Reported measurements

compound	volume of the conventional unit cell (experimental)
C3H10NBr (P21/m, Z = 2, 100 K, diffraction)	280.5 Å³, or 9.35 Å³ per atom
TaPbSe2 (P-6m2, 4 atoms per cell, 295 K, powder X-ray diffraction)	96.26 Å³, or 24.07 Å³ per atom
Co2Hg2H2S2O11 (Pbcm, Z = 4, diffraction)	895.6 Å³, or 11.78 Å³ per atom
Cu3PSe4 (Pmn21, Z = 2, diffraction)	326.2 Å³, or 20.39 Å³ per atom
Hg2I2 (moschelite, I4/mmm, Z = 2)	280.8 Å³, or 35.10 Å³ per atom
Ti5Ga4 (P63/mcm, Z = 2, diffraction)	291.8 Å³, or 16.21 Å³ per atom
LaCu2 (AlB2 type, P6/mmm, Z = 1, X-ray powder diffraction)	62.27 Å³, or 20.76 Å³ per atom
Rb2CrCl4 (I4/mmm, 14 atoms per cell, diffraction)	416.9 Å³, or 29.78 Å³ per atom
As (R-3m, hexagonal axes, 6 atoms per cell, powder, 298 K)	129.2 Å³, or 21.54 Å³ per atom
Mn3BO5 (Pbam, Z = 4, diffraction)	350.6 Å³, or 9.74 Å³ per atom
AmO2 (Fm-3m, 12 atoms per cell)	156.5 Å³, or 13.04 Å³ per atom
Cu2H3ClO3 (P21/c, Z = 4, diffraction)	380.4 Å³, or 10.57 Å³ per atom
ScPH4O6 (P21/c, 48 atoms per cell, 293 K, diffraction)	493.1 Å³, or 10.27 Å³ per atom
NaSmO2 (tetragonal α-LiFeO2 structure, I41/amd, 16 atoms per cell)	234.7 Å³, or 14.67 Å³ per atom
Sn (beta-Sn, body-centred tetragonal, I41/amd, 4 atoms per cell, 300 K, X-ray diffraction)	108.2 Å³, or 27.06 Å³ per atom
ZnO (wurtzite, P63mc, 4 atoms per cell, ceramic, XRD Rietveld refinement)	47.39 Å³, or 11.85 Å³ per atom
PrIr4B4 (NdCo4B4 type, P42/n, Z = 2, X-ray diffraction)	231.3 Å³, or 12.85 Å³ per atom
Yb6Ti4Al43 (P63/mcm, 106 atoms per cell, 293 K, diffraction)	1894 Å³, or 17.86 Å³ per atom
NaBO2 (R-3c, hexagonal axes, Z = 18)	796.2 Å³, or 11.06 Å³ per atom
C4H9O3N (P212121, 68 atoms per cell, 12 K, diffraction)	530.5 Å³, or 7.80 Å³ per atom
ErNb6Sn5 (R-3m, hexagonal axes, 72 atoms per cell, 293 K, diffraction)	1473 Å³, or 20.46 Å³ per atom
NiBr2 (R-3m, hexagonal axes, 9 atoms per cell, X-ray diffraction)	216.7 Å³, or 24.08 Å³ per atom
ZrC (NaCl (B1) type, Fm-3m, Z = 4)	103.5 Å³, or 12.94 Å³ per atom
ReP2O7 (cubic, Pa-3, 40 atoms per cell)	500.6 Å³, or 12.51 Å³ per atom
C12H16N6NiO2S2 (P-1, Z = 1, 293 K, diffraction)	430.9 Å³, or 11.05 Å³ per atom
GdH18C3S3O18F9 (P63/m, 104 atoms per cell, diffraction)	1221 Å³, or 11.74 Å³ per atom
Li4UO5 (I4/m, 20 atoms per cell)	202.2 Å³, or 10.11 Å³ per atom
Na2W2O7 (Cmce, 88 atoms per cell, diffraction)	1264 Å³, or 14.36 Å³ per atom
BaGdCuSe3 (Cmcm, Z = 4, 153 K, diffraction)	620.2 Å³, or 25.84 Å³ per atom
Th2Ni17 (Th2Ni17 type, P63/mmc, 38 atoms per cell)	495 Å³, or 13.03 Å³ per atom
SrBi6P4O20 (P-1, Z = 1, 293 K, diffraction)	421.2 Å³, or 13.59 Å³ per atom
VNi3 (I4/mmm, 8 atoms per cell)	90.64 Å³, or 11.33 Å³ per atom